Formula  Space group  Case  Method  Remark  Result  lab value
S in place of Ge or Si at the interface of Si0.5Ge0.5 on Si(111)  -  1.95×10¹⁴ per cm²  HSE06  the alloy is an ordered stand-in  interfacial segregation energy (Si bulk reference) -0.08 eV; ΔE$_{seg}$ (Si$_{0.5}$Ge$_{0.5}$ bulk → interface) -0.17 eV; solute partitioning energy from silicon into Si$_{0.5}$Ge$_{0.5}$ 0.09 eV  -
2H-tungsten telluride  P6$_{3}$/mmc  2D slab, 1L  r²SCAN+rVV10  -  cleavage energy 0.4 J m-2  -
LaMg2Ag  Cmcm  -  r2SCAN  -  second-order elastic constant C$_{44}$ 22.0 GPa; second-order elastic constant C$_{55}$ 42.5 GPa; second-order elastic constant C$_{66}$ 25.9 GPa  -
amorphous silicon tantalum yttrium oxynitride (Ta/(Si+Ta+Y) = 0.19, Y/(Si+Ta+Y) = 0.07, N/(N+O) = 0.39)  -  -  r2SCAN  a learned potential made the glass  E$_{form}$ -2.142 eV atom⁻¹  -
monoclinic Na$_{2}$Zn(OH)$_{4}$ (sodium tetrahydroxozincate(II))  P2$_{1}$/c  (0 1 0) face, top layer H, then O, OH$_{2}$, Na and OH  r2SCAN  -  specific surface energy 0.5 J m-2  -
cubic magnesium peroxide  -  -4.5% biaxial strain parallel to (001)  optB88-vdW  without LO-TO splitting  highest Γ-point phonon frequency 882 1/cm  -
tetragonal PtSn$_{2}$  I4/mcm  -  PBEsol  -  near-Fermi-level density of states (DOS, window half-width ≈ 0.2 eV) 0.475 states/eV per atom; isotropically averaged Drude plasma energy 5.139 eV; Drude plasma frequency for light polarized in the basal plane 5.388 eV; intraband plasma frequency ω$_{p}$ (E ∥ c) 4.601 eV; direction-averaged ρλ 13.18 10⁻¹⁶ Ω m²; basal-plane ρλ 11.84 10⁻¹⁶ Ω m²  -
FeTe  Cmme  -  r²SCAN+rVV10  -  second-order elastic constant C$_{11}$ 72.5 GPa; second-order elastic constant C$_{12}$ 10.0 GPa; second-order elastic constant C$_{13}$ 11.9 GPa; second-order elastic constant C$_{22}$ 57.8 GPa; second-order elastic constant C$_{23}$ 11.6 GPa; second-order elastic constant C$_{33}$ 29.9 GPa  -
orthorhombic CuAlGe$_{2}$Si$_{4}$As$_{4}$  C222  -  HSE06  -  calculated E$_{gap}$ 0.4 eV  -
monoclinic Sn$_{3}$Se$_{4}$  C2/m  (1 1 0) face, t$_{film}$ = 11.5 Å  LDA  doubtful: it includes the strain energy of another functional's geometry  specific surface energy 0.5 J m-2  -
orthorhombic CeNiGe$_{2}$  Cmcm  (0 1 0) face, top layer Ge, then Ce  r2SCAN  -  specific surface energy 1.4 J m-2  -
orthorhombic TiB (titanium monoboride)  Pnma  -  HSE06  -  near-Fermi-level density of states (DOS, window half-width ≈ 0.2 eV) 0.334 states/eV per atom  -
orthorhombic Ag$_{2}$InSbO$_{6}$  Pnnn  -  r²SCAN+rVV10  -  ρ 7.57 g/cc; energy relative to competing phases 34 meV/atom; atomisation energy per atom 4.00 eV atom⁻¹  -
C8H6Br2CuN2  C2/m  -  HSE06  -  calculated E$_{gap}$ 2.7 eV  -
cubic PdH (palladium hydride)  Fm$\bar{3}$m  -  LAK  -  K$_{0}$ 150 GPa  bulk modulus = 147 GPa (X-ray diffraction to 100 GPa)
trigonal CoPtRuO$_{6}$  P$\bar{3}$1c  -  r²SCAN+U  -  cobalt 3d density of states at the Fermi energy per eV per cobalt atom 0.31; platinum 5d density of states at the Fermi energy per eV per platinum atom 0.76; ruthenium 4d density of states at the Fermi energy per eV per ruthenium atom 0.57; oxygen 2p density of states at the Fermi energy per eV per oxygen atom 0.44  -